- K2Ag3Cl (space group P321, #150): r2SCAN smallest principal value of ħω_p 0.74 eV, flat-surface absorptance averaged over the solar spectrum 36 %, plasmonic FOM (−Re ε/Im ε) at 633 nm 1.64, spectral reflectance at 633 nm 71 %, visible light transmittance of a film 10 nm thick 86 %
- Si2O(PO4)2 (space group P-1, #2): r2SCAN magnetic moment per atom 0.00 μ_B/atom
- T′-Sm2CuO4 (space group I4/mmm): r2SCAN (remark: 4f moments left out) largest atomic magnetic moment 0.48 μB, net magnetization 0.00 T, energy gain of the FM state over the most stable alternative spin configuration -47 meV per magnetic atom [experimental value: ordered moment = 0.37 μB (for Sm, roughly, by neutron diffraction)]
- Na2HfWO6 (space group R-3, #148): a calculation of effective masses (r2SCAN on HSE06's structure, without spin-orbit coupling) minimum eigenvalue of the hole effective-mass tensor 3.93 m0, hole effective mass in the heaviest direction 4.19 m0, splitting between the top two valence bands at the VBM 0.07 eV, minimum interband spacing to the next-higher band over near-edge electron states 0.00 eV, minimum energy spacing between the highest and second-highest valence bands near the band edge 0.00 eV
- YCBr (space group C2/m): r2SCAN+rVV10 average volume per atom 21.5 Å³/atom
- MoGe2 (space group Pnma, #62): r2SCAN magnetic moment per atom 0.00 μ_B/atom
- CrNi2H2 (space group C2/m, #12): r2SCAN calculated density 7.26 g/cm^3, signed distance to the hull of all other phases (positive above) 58 meV/atom, cohesive energy of the solid 3.45 eV/atom, DOS at EF 0.41 per eV per atom
- Ra2BaF6 (space group P-3m1, #164): r2SCAN (remark: without LO-TO splitting) ω_max(Γ) 295 cm⁻¹
- ScCrO3 (space group R3c, #161): PBE magnetic moment per atom 0.00 μ_B/atom
- Rb2K4O3 (space group C2/m): r2SCAN magnetic moment per atom 0.00 μ_B/atom
- HfZrS4 (space group Pmmn, #59): HSE06@PBE calculated direct band gap 1.761 eV
- hcp Cd (space group P63/mmc): PBE mean density of states in a window of roughly ±0.2 eV centred on EF 0.268 states/eV per atom, average Fermi velocity 12.62 10⁵ m/s, Drude plasma energy ħω_p averaged over directions 7.842 eV, basal-plane Drude plasma energy ħω_p 7.545 eV, Drude ħω_p (c-axis component) 8.403 eV, ⟨ρλ⟩ (orientational average) 12.06 10⁻¹⁶ Ω m²